Simulation summary

[r2SCAN+rVV10] NbNi3P3 [Cm], nonmagnetic calculation: computed bandgap energy = 0.0 eV
[hybrid DFT (HSE06)] PtTe2 [P-3m1], -0.5% uniaxial strain along [11-20]: computed bandgap energy = 0.0 eV; vs expt.: PtTe2 (layered 1T, P-3m1): band gap = 0.5 eV (monolayer, scanning tunneling spectroscopy)
[PBE0] Cs3RbPb5Po(CO3)4F4 [R3m]: computed bandgap energy = 3.0 eV
[hybrid DFT (HSE06)] BaY3Ru(001) surface [Pmma], 13.3 Å slab: computed bandgap energy = 0.0 eV
[r2SCAN+rVV10] C6H8B2Se4 [P-1]: computed bandgap energy = 2.6 eV
[HSE06@PBE] fluorite hafnium dioxide: computed bandgap energy = 5.6 eV; vs expt.: HfO2 (phase not stated): band gap = 5.65 eV (indirect)
[DFT-LDA] β-cristobalite SiO2 [I-42d]: computed bandgap energy = 6.3 eV; vs expt.: SiO2 (phase not stated): band gap = 9.0 eV (300 K)
[hybrid DFT (HSE06)] KVBr4 [P-1]: computed bandgap energy = 2.4 eV